When PbFCl-type LaOCl is calculated with r²SCAN+rVV10, the energy of formation is -3.58 eV/atom. Measurements on LaOCl (P4/nmm) find a formation enthalpy of -1014 kJ/mol (powder, average of published experimental values). When GeSiH₂Cl₆ (Pmc2₁, orthorhombic) is calculated with r²SCAN+rVV10, the energy of formation is -1.01 eV/atom. We ran r2SCAN meta-GGA on Pt₂ThLu₂ (R-3, rhombohedral) and found that its energy of formation is -1.07 eV/atom. We ran r2SCAN meta-GGA on SnPt₂Si (Pmn2₁, orthorhombic) and found that its energy of formation is -0.59 eV/atom. When rock-salt GeS (Fm-3m) is calculated with r2SCAN meta-GGA, the energy of formation is -0.14 eV/atom. Experimentally, GeS (orthorhombic, Pnma) has a formation enthalpy of -69 kJ/mol, or -0.358 eV/atom. When Mg2InGa3 (Cmmm) is calculated with r2SCAN meta-GGA, the energy of formation is -0.06 eV/atom. When MnSe₂O₅ (C2/c, monoclinic) is calculated with r²SCAN+U+rVV10, the energy of formation is -1.22 eV/atom. We ran RPBE on MoTiC (P3m1, trigonal) (remark: doubtful: it includes the strain energy of another functional's geometry) and found that its energy of formation is -0.48 eV/atom. When AcBa₂N₂Cl (P-3m1, trigonal) is calculated with r²SCAN+rVV10, the energy of formation is -1.55 eV/atom. We ran r²SCAN+rVV10 on W₂O₃SBr₄ (Cm, monoclinic) and found that its energy of formation is -1.25 eV/atom. When palmierite-type Ba3Nb2O8 (R-3m) is calculated with r2SCAN meta-GGA, the energy of formation is -3.17 eV/atom. When TaLiOF₄ (C2/m, monoclinic) is calculated with r²SCAN+rVV10, the energy of formation is -3.38 eV/atom. We ran r2SCAN meta-GGA on ZnNdAsO (P4/nmm, tetragonal) and found that its energy of formation is -2.01 eV/atom. When CsIr2BiSb (I4mm) is calculated with r2SCAN meta-GGA, the energy of formation is -0.25 eV/atom. We ran r²SCAN+D4 on BiI₂Br (Pnma, orthorhombic) and found that its energy of formation is -0.59 eV/atom. We ran DFT (PBEsol) on MoTiCr2N4 (P2/m) and found that its energy of formation is -0.85 eV/atom.